GGA-PBEsol gives ScIrAg6 (Fm-3m) a volume of 16.7 Å³/atom. PET-OMat-S (machine-learned potential) gives Lu3ScHfN4 (Cm) a volume of 14.2 Å³/atom. r2SCAN+U+rVV10 gives C₁₄H₂₈CoN₂O₁₂ (No. 2) a volume of 8.6 Å³/atom. HSE gives AcLaTl₂Te₃Se (No. 1) a volume of 38.2 Å³/atom. r2SCAN+D3(BJ) predicts that V2Pt2Se7Te (P3m1) (spins alternating (10-10) planes) has a volume of 21.8 Å³/atom. LDA gives Cu₂InBTe₂Se₂ (No. 1) a volume of 22.2 Å³/atom. TM gives TaFe₄Au (No. 216) a volume of 12.7 Å³/atom. GGA-PBEsol gives InGa₃Al₂As₆ (No. 156) a volume of 23.6 Å³/atom. PET-OMat-S (machine-learned potential) predicts that ZnSiN₂ (No. 166) (+1% uniaxial strain along [0001]) has a volume of 8.9 Å³/atom. HSE predicts that YbI₂ (No. 62) has a volume of 40.0 Å³/atom. r2SCAN+D3(BJ) predicts that Ga₂Al₂Se₃S (No. 156) (at 3 GPa) has a volume of 22.1 Å³/atom. r2SCAN+rVV10 gives Y₅Sb₃ (No. 193) a volume of 27.3 Å³/atom. optPBE-vdW gives Hg₂CdSTe₂ (No. 119) a volume of 33.7 Å³/atom. r²SCAN gives scheelite LuNbO4 (I41/a) a volume of 11.9 Å³/atom. HSE predicts that ErZrCo₂ (No. 225) (-1.5% biaxial strain in the (110) plane) has a volume of 17.7 Å³/atom. r²SCAN predicts that Ga₃O₃N (No. 1) has a volume of 13.0 Å³/atom. r²SCAN predicts that CaNiSnN2 (P21/m) has a volume of 12.7 Å³/atom. r²SCAN gives Rh₆PtSn (No. 12) a volume of 14.6 Å³/atom. GGA-PBEsol gives Fr₂AsOF₅ (No. 107) (at 4.5 GPa) a volume of 18.1 Å³/atom. r2SCAN+D3(BJ) gives Hf₃TiS₄Se₄ (No. 164) (+1% biaxial strain in the (0001) plane) a volume of 23.2 Å³/atom. r²SCAN gives Sr₄O₂(SO₄)S (No. 4) a volume of 18.6 Å³/atom. LAK gives HfVSi (No. 129) a volume of 16.2 Å³/atom. GGA-PBEsol gives Zn₃S₂Te (No. 119) (-1% uniaxial strain along [001]) a volume of 21.9 Å³/atom. r²SCAN gives kesterite Cu2ZnSnSe4 (I-4) a volume of 23.1 Å³/atom. Experimentally, Cu2ZnSnSe4 (I-42m) has a volume of 22.93 Å³/atom (diffraction). r²SCAN gives ZrBe₄C₃ (No. 166) a volume of 8.4 Å³/atom. HSE predicts that Ca₃W₂N₆ (No. 139) (-3.6% biaxial strain in the (001) plane) has a volume of 12.9 Å³/atom. r2SCAN+rVV10 gives ordered Ba₀.₇₅Ca₀.₂₅Se (No. 65) a volume of 33.5 Å³/atom. r²SCAN gives NbCoRhPt (No. 47) a volume of 14.2 Å³/atom. r2SCAN+rVV10 gives Sc2SnTe4 (C2/m) a volume of 31.8 Å³/atom. r2SCAN+rVV10 predicts that Sn2TeS6 (P-31m) has a volume of 23.8 Å³/atom. r²SCAN predicts that BaSrTaNbO₇ (No. 1) has a volume of 19.0 Å³/atom. GGA-PBEsol predicts that Ta₄O (No. 13) has a volume of 15.2 Å³/atom.